Simulation summary

Q: What does DFT (r2SCAN) give for Cu₃Ni₄Ge [Pmma, #51]?
A: The colour CIELAB (L*) is 81, the colour CIELAB (a*) is 1, the colour CIELAB (b*) is 6 and the colour CIELAB (C*) is 6.

Q: What does DFT (r2SCAN) give for NpH3 [P-3m1] (+2.4% biaxial strain in the (0001) plane)?
A: The density of states within about 0.4 eV of the Fermi level is 0.516 states/eV per atom, the energy relative to the unstrained cell is 7.857 meV/atom and the mean in-plane stress, positive in tension is 4.661 GPa.

Task: estimate the DFT (r2SCAN) result for garnet-type Sc₂Cd₃Ge₃O₁₂.
Answer: electrons per atom (filled shells, Ge 4p) 1.0, band centre from the valence band top (filled shells, Ge 4p) -3.57 eV, electrons per atom (filled shells, O 2p) 5.1 and band centre from the valence band top (filled shells, O 2p) -2.03 eV

Task: estimate the mBEEF result for AlCaF₆ [Fm3̄m, #225].
Answer: energy of formation -3.39 eV per atom

Q: What does DFT (r2SCAN) give for MnZrGe₂ [Pbam, #55] (remark: metallic, and in good metals electrons carry most of the heat)?
A: The bulk over shear modulus is 1.15, the longitudinal sound speed is 5.17 km/s, the transverse sound speed is 3.28 km/s, the mean sound speed is 3.61 km/s, the Debye temperature is 422 K and the minimum lattice thermal conductivity is 1.0 W/(m K).

Task: estimate the DFT (r2SCAN) result for Pt₆VNb [P4/mmm, #123].
Answer: quadrupole coupling size (V) 1.36 MHz and highest NQR line (V) 0.292 MHz

Q: What does r2SCAN+SOC give for a neutral sulfur monovacancy in Y₈GeAs₄S₃ [R3̄m, #166] (32-atom host supercell)?
A: The density of states within about 0.4 eV of the Fermi level is 0.263 states/eV per atom.

Task: estimate the DFT (r2SCAN) result for Ti₂SrBaN₄ [P4mm, #99].
Answer: largest shear thickness coupling k2 3.7 %, largest clamped film e31f 0.79 C/m² and largest harvesting figure 3.0 GPa

Task: estimate the r2SCAN+U result for Na2MgMnCl6 [R3].
Answer: computed least direct gap 4.99 eV

Task: estimate the DFT (r2SCAN) result for Ag₄Cu₂Ba₃ [C2/m, #12].
Answer: permittivity at 633 nm (ε1) -6.9 and permittivity at 633 nm (ε2) 13

Q: What does r2SCAN+rVV10 give for SnY₂Sb [Cmcm, #63]?
A: The unscreened plasma energy of free electrons is 2.63 eV, the least unscreened plasma energy over polarisations is 2.03 eV, the lowest plasmon is 14.47 eV, the sunlight absorbed by an opaque piece is 56 %, the daylight through a 10 nm film is 31 % and the width of hyperbolic range is 0.00 eV.

Task: estimate the DFT (r2SCAN) result for MoUB₄ [Pbam, #55].
Answer: sizes of spin moments (with spin-orbit coupling, U) 1.23 μB

Task: estimate the optB88-vdW result for GaFePdHf [F4̄3m, #216] (remark: not the ground state).
Answer: density of states within about 0.2 eV of the Fermi level 0.466 states/eV per atom, mean Fermi velocity 3.559 10⁵ m/s, spin polarisation near the Fermi level 52.02 % and largest spin moment on one atom 1.019 μB

Q: What does DFT (r2SCAN) give for AlZrMg₁₄ [Amm2, #38]?
A: The electrons per atom (filled shells, Zr 4d) is 3.9, the band centre from the Fermi level (filled shells, Zr 4d) is -1.25 eV, the electrons per atom (filled shells, Al 3p) is 3.3 and the band centre from the Fermi level (filled shells, Al 3p) is -2.50 eV.

In the lab, BaTiSi3O9 (P-6c2) shows a bulk modulus of 117.9 GPa (benitoite, low-pressure hexagonal, single crystal, single-crystal X-ray diffraction compression).
Task: estimate the vdW-DF-cx result for BaTiSi3O9 [P-6c2].
Answer: bulk modulus 115 GPa

Task: estimate the r2SCAN+U+rVV10 result for Fe9(OH)27·5H2O [P1].
Answer: magnetisation with spins free to turn 0.02 T and lead of the lowest order, collinear or not, over parallel spins 119 meV per magnetic atom

Task: estimate the hybrid DFT (HSE06) result for Mg3HgS4 [Cmmm] (remark: without LO-TO splitting).
Answer: top optical phonon 321 cm⁻¹

Q: What does DFT (r2SCAN) give for Pd₂Ni₄V [P1, #1]?
A: The mean Bader basin volume (V) is 9.3 Å³, the mean Bader basin volume (Ni) is 11.3 Å³ and the mean Bader basin volume (Pd) is 15.0 Å³.

Q: What does r2SCAN+U give for FeGeO₃ clinopyroxene [C2/c, #15] (temp. 300 K)?
A: The median free path (heat carriers) is 49 nm, the median speed (heat carriers) is 3.1 km/s and the median lifetime (heat carriers) is 12 ps.

Task: estimate the DFT (r2SCAN) result for Hg₂Rb₂TeO₆ [C2/m, #12].
Answer: mean Bader charge (Rb) 0.87 e, mean Bader charge (Hg) 1.02 e, mean Bader charge (Te) 3.31 e and mean Bader charge (O) -1.18 e

Task: estimate the DFT (r2SCAN) result for Cu₆Th [Pnma, #62].
Answer: states at Fermi level with spin-orbit coupling 0.43 per eV per atom

Task: estimate the HSE06+SOC result for the Al₀.₆₈₇₅Ga₀.₃₁₂₅P/GaAs₀.₂₅P₀.₇₅ heterojunction grown on Al₀.₉₃₇₅Ga₀.₀₆₂₅P(001).
Answer: electron barrier from the first layer into the second 0.422 eV, hole barrier from the first layer into the second -0.602 eV, computed first layer's gap 2.223 eV and computed second layer's gap 2.044 eV

Task: estimate the DFT (r2SCAN) result for GdCoPbSi2 [Fmm2].
Answer: net moment 1.39 μB per atom

Task: estimate the PBEsol+SOC result for Ir₂Hf₂La [I4/mmm, #139].
Answer: resistivity at 300 K (a) 43 μΩ cm and resistivity at 300 K (c) 72 μΩ cm